Calculated properties

According to r²SCAN, intermetallic Zr₄Co₂In₃Sn₂ (#55) has a volume of 20.3 Å³/atom.
At the Ziman's formula (on r2SCAN's electron-phonon coupling, with PBEsol's spin-orbit correction) level, Y3Te4 (Pm-3m) (spin-orbit: if heavy) shows a rise of the phonon-limited resistivity with temperature at 300 K in r2SCAN, with any correction for spin-orbit coupling of 0.354 % per K.
According to r²SCAN, the (110) face of titanium tungsten boride Ti₂WB₄ (#44) has a surface energy of 3.32 J/m2.
Measurements on La4FeSb2S10 (Pbcm) find a volume of 22.43 Å³/atom (293 K, diffraction). According to r²SCAN, La4FeSb2S10 (Pbcm) has a volume of 22.8 Å³/atom.
According to r2SCAN-L, In3S4 (Cmmm) has an energy of formation of -0.70 eV/atom.
At the r2SCAN+rVV10 level, the (21-30) wurtzite GaSb surface (#186) (top layer GaSb, then GaSb) shows an outer atoms move out from slab middle (Ga) of -0.60 Å and an outer atoms move out from slab middle (Sb) of 0.23 Å.
According to r2SCAN + spin-orbit coupling, α-AgSbS₂ (#15) has a undoped Seebeck coefficient (900 K) of -366 μV/K.
At the r²SCAN level, a chemically disordered alloy of Mg(TaₓBi₁₋ₓ)₂O₆ (x = 0.25) (#136) shows a mixing energy of 12.3 meV/atom, an interaction parameter of 0.295 eV per shared site, a density of 7.81 g/cm³ and a volume above Vegard's law of 0.1 %.